* body-centered tetragonal indium, pressurized to 2 GPa: PBEsol ρ_0λ within the basal plane 6.415 10⁻¹⁶ Ω m², bulk resistivity × MFP, c direction 7.325 10⁻¹⁶ Ω m²
* Be3Cu (P6_3/mmc): r2SCAN B_0 141 GPa
* Bi2Pb2AgPd (F222): r2SCAN formation energy per atom -0.05 eV atom⁻¹
* Ga2PAs (R-3m): PET-OMat-S (machine-learned potential) mean atomic volume 18.4 Å3/atom
* PtZrGe (F-43m), -3% [110] uniaxial strain, lateral dimensions fixed: HSE06@PBE theoretical E_g 1.28 eV
* Sn3SrS4 (Cm): r2SCAN mass density 4.53 g/cm3, energy relative to competing phases 2 meV atom⁻¹, cohesive energy (E_coh) 3.91 eV atom⁻¹
* ZnMg2Cl6 (P-31m): r2SCAN+rVV10 mass density 2.78 g/cm3, energy relative to competing phases 9 meV atom⁻¹, cohesive energy (E_coh) 3.42 eV atom⁻¹
* TlYTe2 (R-3m): LDA (remark: doubtful: the gap is so narrow that the bands may be crossed or inverted) theoretical minimum direct band gap 0.947 eV
* cesium germanium iodide (P4/mbm): r2SCAN mass density 4.623 g/cm3, average nearest-neighbor distance ⟨d_NN⟩ 3.204 Å, length of lattice vector a 8.389 Å, lattice constant c 5.984 Å, average distance from the Ge site to its 6 nearest neighbors 2.977 Å
* GaMo4S8 (F-43m): r2SCAN mass density 5.03 g/cm3, energy relative to competing phases -12 meV atom⁻¹, cohesive energy (E_coh) 4.70 eV atom⁻¹
* Pt2Sr (Fd-3m): r2SCAN electronic DOS in a window of about ±0.2 eV centered on the Fermi energy 0.621 states/eV per atom
* orthorhombic germanium monosulfide (Pnma): rev-vdW-DF2 length of lattice vector a 10.56 Å, lattice parameter b 3.685 Å, lattice constant c 4.277 Å, mass density 4.176 g/cm3, average nearest-neighbor distance ⟨d_NN⟩ 2.461 Å, shortest Ge–neighbor distance in the first coordination shell 2.461 Å; vs experiment: a = 10.481, b = 3.646, c = 4.299 Å (diffraction, on the paper's own axes), density 4.24 g/cm³ (orthorhombic, single crystal, calculated from X-ray cell)
* Co2NbHf (Fm-3m): r2SCAN formation energy per atom -0.24 eV atom⁻¹
* Hf2Sb3Te (Cm): r2SCAN+rVV10 mass density 9.57 g/cm3, energy relative to competing phases 26 meV atom⁻¹, cohesive energy (E_coh) 4.65 eV atom⁻¹, Fermi-level density of states 0.39 per eV per atom
* SnSb2Te4 (R-3m), sheet, 2 layers: rev-vdW-DF2 energy of cleavage 0.34 J m-2
* NiMoWAl (F-43m): LDA electronic DOS in a window of about ±0.2 eV centered on the Fermi energy 0.832 states/eV per atom, mean carrier speed at the Fermi energy 3.103 10⁵ m/s, isotropic shear modulus μ (Hill approximation) 66.62 GPa, Young's modulus E in the Hill approximation 182.9 GPa, second-order elastic constant C11 291.3 GPa, second-order elastic constant C12 214.1 GPa